Simulation summary

r2SCAN with HSE06 band edges predicts that the Ca self-interstitial in CaTa2O(P4O13)(P2O7) (C2/m, monoclinic) (remark: further charges may be stable) has a zero phonon line (hole capture at charge +1) of 3.57 eV, a relaxation energy (hole capture at charge +1) of 0.94 eV, a mean phonon energy (hole capture at charge +1) of 129 meV, a classical barrier to nonradiative capture (hole capture at charge +1) of 1.84 eV, an emission peak if radiative (hole capture at charge +1) of 2.63 eV and an emission width at 300 K (hole capture at charge +1) of 0.82 eV.
r2SCAN predicts that PtGaAlO5 (Cc, monoclinic) has a computed band gap of 1.7 eV.
r2SCAN gives YBiO3 (R-3) (remark: without LO-TO splitting) a highest zone-center phonon of 568 cm-1.
r2SCAN predicts that Sr2MgPd3As4 (P-4m2, tetragonal) has a states at the Fermi level per eV per atom of its element (Sr 4d) of 0.15, a states at the Fermi level per eV per atom of its element (Pd 4d) of 0.30, a states at the Fermi level per eV per atom of its element (As 4s) of 0.024 and a states at the Fermi level per eV per atom of its element (As 4p) of 0.37.
MACE-MPA-0 (machine-learned potential) gives a neutral Te-on-Pb antisite (site 2 of 3) in MgPb3Se2Te2 (R3m) (32-atom cell, from the pure elements) a formation energy of 1.7 eV.
r2SCAN+rVV10 predicts that zincalstibite (Zn2AlSb(OH)12) has a field gradient Vzz (Zn) of 2.93 ×10²¹ V/m², a field gradient's asymmetry (Zn) of 0.00, a quadrupole coupling size (Zn) of 8.64 MHz, a highest NQR line (Zn) of 2.59 MHz, a field gradient Vzz (Al) of 0.35 ×10²¹ V/m² and a field gradient's asymmetry (Al) of 0.00.
r2SCAN predicts that Rb2PdF5 (P4/mmm) (+2.4% biaxial strain in the (100) plane) has a lattice constant c of 4.322 Å, a density of 3.862 g/cm³, a mean distance to the nearest neighbour of 2.252 Å, a shortest distance from Rb to its first shell of neighbours of 2.991 Å, a longest distance from Rb to its first shell of neighbours of 3.096 Å and a strain normal to the (100) plane of -1.068 %.
r2SCAN+U gives LiCoPO4 (C2/c, monoclinic) a mean phonon frequency (Li) of 361 cm-1, a mean phonon frequency (Co) of 202 cm-1, a mean phonon frequency (P) of 643 cm-1 and a mean phonon frequency (O) of 514 cm-1.
r2SCAN+rVV10 predicts that La12Co5Pd (C2/m, monoclinic) has a nearest neighbours (La–Co) of 2.73 Å and a nearest neighbours (La–Pd) of 2.92 Å.
r2SCAN predicts that Mg3ZnO4 (P-43m) has a vibrational free energy (50 K) of 72 meV/atom, a vibrational free energy (100 K) of 71 meV/atom, a vibrational free energy (200 K) of 64 meV/atom, a vibrational free energy (298 K) of 51 meV/atom, a vibrational free energy (600 K) of -26 meV/atom and a vibrational free energy (1000 K) of -182 meV/atom.
r2SCAN+rVV10 predicts that C32H28Co3N6O10 (P-1) has a magnetisation of 0.045 T.
r2SCAN predicts that La2RuAuN (P4/mmm, tetragonal) has a field gradient Vzz (La) of -18.7 ×10²¹ V/m², a field gradient's asymmetry (La) of 0.48, a quadrupole coupling size (La) of 92.9 MHz, a highest NQR line (La) of 19.4 MHz, a field gradient Vzz (Ru) of -21.3 ×10²¹ V/m² and a field gradient's asymmetry (Ru) of 0.00.
r2SCAN gives YRu2GeP (I4mm) an interband ε2 (3 eV) of 11 and an interband ε2 (5 eV) of 9.9.
PET-OMAD-S+D3(BJ) (machine-learned potential) gives cubic HfV2O7 (Pa-3, cubic) a volume of 17 Å³/atom. Measurements on it find a volume of 16.77 Å³/atom (diffraction).
HSE06 gives Zr6Tl2O (Fm-3m) a computed band gap of 0.2 eV.
r2SCAN gives Cu(SeO2)2(AsF6)2 (C2, monoclinic) a formation energy of -1.7 eV/atom.
r2SCAN predicts that Zn3Al (C2/m, monoclinic) has a volume of 15 Å³/atom.
r2SCAN predicts that CaCr2S4 (Imma, orthorhombic) has a bulk over shear modulus of 1.50, a longitudinal sound speed of 6.43 km/s, a transverse sound speed of 3.82 km/s, a mean sound speed of 4.23 km/s, a Debye temperature of 467 K and a minimum lattice thermal conductivity of 1.1 W/(m K).
r2SCAN gives Ba3Ca2Mg3 (Immm, orthorhombic) a bulk modulus of 16 GPa.
r2SCAN gives Ba3MoO6 (C2/m, monoclinic) a mean Bader charge (Ba) of 1.58 e, a mean Bader charge (Mo) of 2.88 e and a mean Bader charge (O) of -1.27 e.
r2SCAN gives CuMgO2 (I41/amd) (at 300 K) a lattice thermal conductivity (a) of 22 W/(m K), a lattice thermal conductivity (b) of 22 W/(m K) and a lattice thermal conductivity (c) of 8.3 W/(m K).
r2SCAN gives Cs2ScAgCl6 (Fm-3m, cubic) a computed smallest direct gap of 3.656 eV.
r2SCAN predicts that ordered Li2Ge1.5Si0.5O5 (P1, triclinic) has a shear modulus of 35 GPa and a Young's modulus of 87 GPa.
r2SCAN predicts that RbLaMo2O8 (P4/nnc, tetragonal) (T/K = 300) has a lattice thermal conductivity (a) of 1.7 W/(m K), a lattice thermal conductivity (b) of 1.7 W/(m K) and a lattice thermal conductivity (c) of 2.1 W/(m K).